DFT results

crystal & symmetry & case & functional & remark & result & experiment \\
\hline
hexagonal CuY$_{3}$GeS$_{7}$ & P6$_{3}$, No. 173 & F on the S site ($\mathrm{F_{S}}$), site 6c at 0.1 0.26 0.55, in the growth that favours it most & r²SCAN with HSE06 band edges & further charges may be stable & defect formation energy E^f for a mid-gap Fermi level 1.59 eV & - \\
trigonal Ti-Ni-Cu compound Ti$_{2}$Ni$_{3}$Cu & P$\bar{3}$m1, No. 164 & - & DFT (LDA) & - & density of states N(E) averaged over approximately E$_{F}$ ± 0.2 eV 0.854 states/eV per atom & - \\
tetragonal calcium cadmium fluoride (CaCd$_{2}$F$_{6}$) & P4$_{2}$/mnm, No. 136 & - & DFT-r2SCAN & - & principal component of the electric field gradient at the calcium site 2.51 ×10²¹ V/m²; electric field gradient asymmetry η at the calcium nucleus 0.33; absolute value of the nuclear quadrupole coupling constant of calcium 2.47 MHz; highest pure quadrupole resonance frequency of calcium 0.524 MHz; principal component of the electric field gradient at the cadmium site 5.63 ×10²¹ V/m²; electric field gradient asymmetry η at the cadmium nucleus 0.21 & - \\
Ta2NiRuSn2 & I-42d & - & DFT-r2SCAN & - & G 80.5 GPa; Young's modulus 209 GPa; ν 0.30; calculated density 11.3 g cm⁻³; incompressibility K 173 GPa; A$_{U}$ 0.00 & - \\
NiTa2O6 & P42/mnm & - & r²SCAN+U & - & phonon free energy at 50 K 68 meV/atom; phonon free energy at 100 K 66 meV/atom; phonon free energy at 200 K 57 meV/atom; phonon free energy at 298 K 41 meV/atom; phonon free energy at 600 K -45 meV/atom; phonon free energy at 1000 K -215 meV/atom & - \\
hexagonal Ru-Au compound RuAu$_{3}$ & P$\bar{6}$m2, No. 187 & - & DFT-PBEsol & - & enthalpy of formation 0.3 eV per atom & - \\
orthorhombic Nb-Mo-Pd compound Nb$_{6}$Mo$_{5}$Pd & Immm, No. 71 & - & DFT-r2SCAN & - & perceptual lightness L* 84; a* (CIELAB colour) 2; CIELAB b* 6; CIELAB chroma C* 6 & - \\
orthorhombic La-Pt-Al compound LaPt$_{2}$Al$_{5}$ & Immm, No. 71 & - & DFT-r2SCAN & - & imaginary part of the dielectric constant due to interband transitions at 0.5 eV 34; imaginary part of the dielectric constant due to interband transitions at 0.75 eV 29; imaginary part of the dielectric constant due to interband transitions at 1 eV 32; imaginary part of the dielectric constant due to interband transitions at 1.25 eV 23; imaginary part of the dielectric constant due to interband transitions at 1.5 eV 21; imaginary part of the dielectric constant due to interband transitions at 2 eV 23 & - \\
monoclinic Cs$_{6}$HCl$_{3}$F$_{2}$ & C2/m, No. 12 & - & r²SCAN+rVV10 shifted to the HSE06 gap & - & n$_{∞}$ 1.60; optical dielectric constant 2.56; RI at 589 nm 1.62; optical anisotropy Δn in the long-wavelength limit 0.009; birefringence Δn at 589 nm 0.010; reciprocal dispersive power 42 & - \\
Sc5Ga2Sn & I4/mcm & - & DFT-r2SCAN & - & V/N 22 Å3/atom & - \\
CsTlI2 & R3m & - & DFT-PBEsol & doubtful: two programs disagree under PBEsol & hole effective mass m$_{h}$* harmonically averaged over directions 1.515 m_0 & - \\
hexagonal titanium telluride (Ti$_{3}$Te$_{4}$) & P6$_{3}$/m, No. 176 & - & r²SCAN+rVV10 & - & enthalpy of formation -0.9 eV per atom & - \\
monoclinic ordered SnPtS$_{3}$Te$_{0.5}$Se$_{0.5}$ & Cm, No. 8 & - & PET-OMat-S+D3(BJ) (machine-learned potential) & doubtful: it relaxed to a cell whose proportions differ from the given one's by over 8% & G$_{VRH}$ 29.08 GPa; Young's modulus (Voigt–Reuss–Hill average) 72.59 GPa; highest Γ-point phonon frequency of the simulation cell 323.3 1/cm; excess enthalpy over a mechanical mixture of Pm SnPtS$_{3}$Se and Pm SnPtS$_{3}$Te 1.261 meV/atom; Hill-averaged Poisson ratio 0.248 & - \\
trigonal cobalt platinum oxide (CoPt$_{2}$O$_{6}$) & P$\bar{3}$1m, No. 162 & - & r²SCAN+U & - & absolute value of the nuclear quadrupole coupling constant of oxygen 5.92 MHz; highest pure quadrupole resonance frequency of oxygen 1.74 MHz & - \\
NaNbSeS & P63mc & at 300 K & DFT-r2SCAN & - & median mean free path Λ of thermal energy carriers 31 nm; median group velocity of heat-carrying phonons 2.7 km/s; median phonon lifetime (heat-carrying modes) 11 ps & - \\
tetragonal tantalum vanadium oxide (TaVO$_{5}$) & P4/n, No. 85 & - & DFT-r2SCAN & - & V/N 13 Å3/atom & TaVO5 (Pnma): volume 16.19 Å³/atom (diffraction) \\